First-principles data

- Ca3Zn2Ga3 (Cmcm): DFT (r2SCAN) electric field gradient V_zz at Zn 3.98 ×10²¹ V/m², asymmetry parameter η of the Zn EFG tensor 0.13, magnitude of the Zn quadrupole coupling constant 11.7 MHz, highest Zn NQR frequency 3.51 MHz
- InGaSn4 (Immm): DFT (r2SCAN) distance between nearest tin atoms 3.10 angstrom, shortest In–Ga distance 3.11 angstrom
- tetragonal KBaSeBr (P4/mmm): DFT (PBEsol) lowest zone-center optical phonon frequency (negative if imaginary) 44.76 cm^-1, direction-averaged optical dielectric constant 4.058, average lattice thermal conductivity at 300 K 3.886 W/(m·K), 300 K lattice thermal conductivity (LTC) transverse to the c axis 4.116 W/(m·K), c-axis lattice thermal conductivity at 300 K 3.426 W/(m·K), average lattice thermal conductivity of the isotopically pure crystal at 300 K 3.934 W/(m·K)
- orthorhombic NiSnS (Pca2_1): DFT (r2SCAN) elastic tensor component C11 221 GPa, elastic tensor component C12 55.5 GPa, elastic tensor component C13 54.0 GPa, elastic tensor component C22 215 GPa, elastic tensor component C23 50.4 GPa, elastic tensor component C33 226 GPa
- trigonal Cs3CaMg2Cl9 (P-3m1): r2SCAN + SOC Δ_SO 0.065 eV, SOC-induced valence-band spin splitting 0.00 meV, linear-in-k valence-band spin-splitting parameter 0.00 eV Å, energy separation of the spin-split conduction bands 0.00 meV, linear spin-splitting coefficient of the conduction band 0.00 eV Å
- ZrCu2Zn9 (I41/amd): DFT (r2SCAN) average volume per atom 14 Å³/atom
- monoclinic strontium orthosilicate (P2_1/m): DFT (r2SCAN) (remark: has imaginary modes) frequency of the most unstable phonon mode -69 cm^-1, maximum phonon frequency 1048 cm^-1, frequency of the uppermost LO branch as q → 0 1048 cm^-1
- bixbyite In2O3 (Ia-3), Si on In's site next to Si on In's site: DFT (r2SCAN) energy of the lowest-lying structure found with net charge +2 and pair distance 5.08 Å, referenced to the closest pair 1.01 eV, energy of the lowest-lying structure found with net charge +2 and pair distance 5.13 Å, referenced to the closest pair 0.80 eV
- monoclinic SrGeV2O8 (C2/c), evaluated at temperature T = 300 K: DFT (r2SCAN) median phonon mean free path for heat conduction 26 nm, median group velocity v_g of the heat carriers 2.8 km/s, median phonon lifetime (heat-carrying modes) 7.7 ps
- hexagonal Y3Mg3Rh2Ag (P-62m): DFT (r2SCAN) spectral extent of optical hyperbolicity 0.00 eV, mean imaginary dielectric constant ε₂ due to interband transitions at wavelengths of 800 to 2500 nm 44
- orthorhombic ordered Ta0.25Nb0.75Mo (Pmmm), tungsten replacing molybdenum (W_Mo) (next to 4 Nb and 4 Ta), site fraction 1/16: DFT (r2SCAN) density of electronic states g(E) within roughly 0.4 eV on either side of the Fermi level 0.694 states/eV per atom
- La3YAl8 (R3m): DFT (r2SCAN) average volume per atom 22 Å³/atom
- trigonal ordered Ge0.75Si0.25 (P3m1): r2SCAN+rVV10 magnetic moment 0.0 μB per atom
- tetragonal Sr2Cr3As2O2 (I-4m2), (001)-plane biaxial strain: -1%: hybrid DFT (HSE06) average volume per atom 17 Å³/atom
- tetragonal strontium chromate (I4_1/a), thulium replacing strontium (Tm_Sr), Δμ at the growth limit of lowest defect ΔH_f: r2SCAN with HSE06 band edges (remark: further charges may be stable) E_f(q = +1, E_F = E_VBM) -2.04 eV, E_f(q = 0, E_F = E_VBM) 0.81 eV
- Ba3Ta2Se9 (P21/c), on the r2SCAN+rVV10 structure: mTASK calculated bandgap 2.0 eV [experiment: band gap = 1.6 eV (monoclinic Ba3TM2Se9 type, powder, 298 K, UV-vis diffuse reflectance)]